DFT results

DFT (r2SCAN) gives Ti6AuZn in Pm-3 a volume of 16.3 Å^3/atom.
DFT-PBEsol gives AlErP2O8 in No. 119 a volume of 10.5 Å^3/atom.
DFT (r2SCAN) predicts that Ta2Nb6B (tantalum niobium boride) in No. 63 has a volume of 16.5 Å^3/atom.
r2SCAN+rVV10 predicts that RhTe2S6 in No. 12 has a volume of 22.6 Å^3/atom.
r2SCAN+rVV10 gives Sb2Se in P-3m1 a volume of 29.0 Å^3/atom.
SevenNet-0 (machine-learned potential) gives intermetallic TiAgGa in No. 194 ((0001) plane strained biaxially by +1.5%) a volume of 17.1 Å^3/atom.
r2SCAN+U predicts that MnLa2SbO7 in No. 74 has a volume of 13.5 Å^3/atom.
PET-OMat-S (machine-learned potential) predicts that Au2Cs4SbP in No. 38 has a volume of 40.7 Å^3/atom.
DFT (r2SCAN) predicts that intermetallic LiPt2Ga4 in No. 166 has a volume of 15.6 Å^3/atom.
Experiment gives ZnFe2O4 (Fd-3m) a volume of 10.74 Å³/atom (diffraction). vdW-DF2 gives franklinite (ZFO) a volume of 11.5 Å^3/atom.
PET-MAD-S 1.6 (machine-learned potential) predicts that ZrTi2CuN (zirconium titanium copper nitride) in No. 123 has a volume of 14.6 Å^3/atom.
r2SCAN+U predicts that ZnMnO3 (zinc manganese oxide) in No. 62 has a volume of 9.2 Å^3/atom.
DFT (r2SCAN) predicts that intermetallic MgTiNi4 in No. 216 has a volume of 12.4 Å^3/atom.
DFT-PBEsol predicts that Ga4V8B3C in No. 160 has a volume of 12.1 Å^3/atom.
DFT (r2SCAN) gives SrY2CrN4 in Cmcm a volume of 14.8 Å^3/atom.
DFT (r2SCAN) gives Rh4Sr2GeAs3 in No. 115 a volume of 18.6 Å^3/atom.
DFT (r2SCAN) predicts that Cd5Zn2STe6 in Cm has a volume of 31.7 Å^3/atom.
DFT (r2SCAN) gives CuCa2TeO6 in No. 14 a volume of 11.8 Å^3/atom.
In experiments on unstrained NbSe2 (P-6m2), the volume is 22.24 Å³/atom (diffraction). rVV10 predicts that 1T-niobium diselenide in No. 164 (uniaxially strained by +1.2% along [1-100]) has a volume of 22.8 Å^3/atom.
WC predicts that GaBr2I in P63/mmc (-1% biaxial strain in the (11-20) plane) has a volume of 39.5 Å^3/atom.
hybrid DFT (HSE06) gives MgHg2Zn2Te5 (magnesium mercury zinc telluride) in No. 20 a volume of 32.4 Å^3/atom.
PET-MAD-S 1.6+D3(BJ) (machine-learned potential) gives GaAlBaPo4 in No. 23 a volume of 37.3 Å^3/atom.
Experiment gives SrPd5 (P6/mmm) a volume of 18.37 Å³/atom (diffraction). PET-OMAD-S (machine-learned potential) gives intermetallic SrPd5 in No. 191 a volume of 18.1 Å^3/atom.
r2SCAN+U gives Mg30MnFeO32 in Pmmm a volume of 9.4 Å^3/atom.
DFT (r2SCAN) gives Ca3S2Te in No. 164 ((0001) plane strained biaxially by -0.75%) a volume of 25.8 Å^3/atom.
PET-OMat-S (machine-learned potential) gives Fe2AgSe2 (iron silver selenide) in No. 139 a volume of 17.9 Å^3/atom.
When CdSe (P63mc) is measured, the volume is 28.05 Å³/atom (diffraction). HSE06+D3 predicts that zinc-blende cadmium selenide in No. 216 has a volume of 27.7 Å^3/atom.
rVV10 predicts that ZrTeSe in No. 164 has a volume of 28.7 Å^3/atom.
Experimentally, ZrGa (I41/amd) has a volume of 19.20 Å³/atom (diffraction). DFT (r2SCAN) predicts that intermetallic ZrGa in No. 141 has a volume of 19.2 Å^3/atom.
r2SCAN+rVV10 gives HgSn4SeTe4 in No. 107 a volume of 30.0 Å^3/atom.
DFT (r2SCAN) gives Ca7Ti8TcO24 (calcium titanium technetium oxide) in No. 25 a volume of 11.1 Å^3/atom.
BEEF-vdW gives CsAgPbF6 (cesium silver lead fluoride) in No. 149 a volume of 24.0 Å^3/atom.